DFT results

compound  space group  system  functional  remark  result  observed
Mn8Si  I4/mmm  (110) surface, 5.2 Å film  PBEsol+DMFT  -  largest persistent d-electron local moment in the paramagnet 2.999 μB; largest unscreened (instantaneous) d-shell local moment 3.288 μB  -
KEuAg2Te4  P4mm, tetragonal  -  r2SCAN+rVV10  -  occupied Eu 4f band centre relative to E$_F$ -0.22 eV; occupation n_5s per Te atom 1.8; occupied Te 5s band centre relative to E$_F$ -11.27 eV; occupation n_5p per Te atom 4.5; occupied Te 5p band centre relative to E$_F$ -2.80 eV  -
AgAlSe2  P63/mmc  -  PBEsol+SOC  -  theoretical bandgap 0.9 eV  AgAlSe2 (I-42d): band gap = 2.7 eV (powder, diffuse reflectance)
magnesium thallium fluoride MgTlF$_3$  #221  external pressure of 2 GPa  r²SCAN  -  average volume per atom 13 Å³ per atom  -
thallium molybdenum bromide TlMoBr$_6$  #2  -  r2SCAN+U+rVV10  -  occupation n_6s per Tl atom 1.3; Tl 6s-band center vs. VBM (occupied states) -5.73 eV; occupation n_6p per Tl atom 1.3; occupation n_4d per Mo atom 4.6; Mo 4d-band center vs. VBM (occupied states) -2.62 eV; occupation n_4p per Br atom 5.3  -
Ge/Si0.375Ge0.5625Sn0.0625 on Ge(001)  -  -  HSE06 + spin-orbit coupling  -  conduction-band offset (Si$_{0.375}$Ge$_{0.5625}$Sn$_{0.0625}$ minus Ge) -0.114 eV; valence-band offset (Ge minus Si$_{0.375}$Ge$_{0.5625}$Sn$_{0.0625}$) 0.174 eV; theoretical E$_g$(Ge) 0.716 eV; theoretical E$_g$(Si$_{0.375}$Ge$_{0.5625}$Sn$_{0.0625}$) 0.775 eV  -
amorphous Si$_3$N$_4$/GaN heterojunction  -  -  r2SCAN with hybrid band edges  a learned potential made the glass  valence-band offset (GaN minus Si$_3$N$_4$) -0.087 eV  the interface of GaN with Si3N4: valence band offset = 0.4 eV (Si3N4's edge is the higher, (0001) face, type II alignment, GaN (0001) surface, photoemission)
ordered Cd$_{0.75}$Hg$_{0.25}$F$_2$  #6  -  r²SCAN  -  mean clamped-ion dielectric constant 3.057; polarization-averaged long-wavelength refractive index 1.748  -
Ba3SrZn2W2O12  R3m  La on Sr's site  HSE06  further charges may be stable  E(+/0) - E$_{VBM}$ 3.99 eV; E$_{CBM}$ - E(+/0) 0.49 eV  -
Rb3AuH6  I4/mmm  -  HSE06  -  theoretical bandgap 2.3 eV  -
CdZnTe2  I-42d  -  r²SCAN  -  density 5.64 g/cm^3; ΔE vs. competing phases 4 meV/atom; cohesive energy per atom 2.33 eV atom⁻¹  -
a-Hf$_{0.59}$La$_{0.41}$O$_{1.79}$  -  -  r2SCAN+rVV10  a learned potential made the glass  density 8.028 g/cm^3; Young's modulus of elasticity 109.589 GPa; average coordination number of the cations 6.636; mean bond distance 2.283 angstrom; per-atom formation energy -3.758 eV atom⁻¹  -
beryllium mercury telluride BeHg$_2$Te$_3$  #36  -  HSE06  -  theoretical E$_g$ (direct) 1.175 eV; median optical transition energy E$_{med}$ 3.929 eV  -
Ba$_4$SbAsI$_2$  #10  -  r2SCAN+rVV10  -  m$_e$* 0.43 mₑ  -
Ba$_3$Zn$_2$Ga$_3$ intermetallic  #63  -  r²SCAN  -  nearest-neighbour Zn–Ga distance 2.55 angstrom; nearest-neighbour Ba–Ga distance 3.36 angstrom; nearest-neighbour Ba–Zn distance 3.37 angstrom  -
Ce8C4O3  C2/m  -  r²SCAN  -  μ_0M_s 0.30 T; spin polarisation P(E$_F$) 52 %  -
Fe2Ir2Co2GaSi  P-4m2  -  PBEsol  doubtful  E$_{MAE}$ (easy axis > 0) -0.010 meV/atom; K$_{MCA}$ (> 0 for an easy axis) -0.133 MJ/m³  -
Ra3MgTa2O9  P-3m1  -  HSE06  -  theoretical minimum direct band gap 4.99 eV; theoretical band gap with SOC 4.76 eV; theoretical smallest direct gap including spin–orbit coupling (SOC) 4.76 eV  -
Hf$_4$CN$_3$(1 1 0) surface  #123  slab thickness = 6.8 Å  PBEsol  -  surface energy 1.7 J/m^2  -
VCo$_2$Ni intermetallic  #123  -  r²SCAN  -  μ_0M_s 0.24 T; spin polarisation P(E$_F$) -86 %  -
Mn$_2$FeNi intermetallic  #99  -  r²SCAN  -  unscreened Drude ħω_p 3.07 eV; unscreened plasma energy (minimum over polarisation directions) 1.37 eV; energy of the lowest-lying plasmon 12.54 eV; LSPR quality factor −ε′/ε″ (λ = 633 nm) 0.36; solar-weighted absorptance of an optically thick sample 37 %; light transmittance τ$_v$ of a 10 nm layer 22 %  -
ZrMoN2  P31m  -  HSE06  -  theoretical largest spacing between adjacent energy levels near the Fermi level 0.334 eV; theoretical E$_{gap}$ (HOMO-LUMO) 0.334 eV  -
K$_2$Mg$_5$Sn$_3$ intermetallic  #139  holes  r2SCAN + spin-orbit coupling  The undoped crystal's own electrons and holes change the coefficient by 10 μV/K or more up to 10²¹ per cm³ at 300 K, up to 10²¹ at 600 K and up to 10²¹ at 900 K, and the second set's often at heavier doping and lower temperature too. Those values, of which some even have their sign reversed, hang on the overlap, and on giving electrons and holes the same relaxation time. r2SCAN can close a real gap. HSE06 gives these bands no gap  S (300 K, doping 1e+19 cm⁻³) 2 μV/K; S (300 K, doping 1e+20 cm⁻³) 12 μV/K; S (300 K, doping 1e+21 cm⁻³) 16 μV/K  -
calcium rhodium oxide CaRh$_3$O$_4$  #223  -  r²SCAN  -  compression modulus 213 GPa  -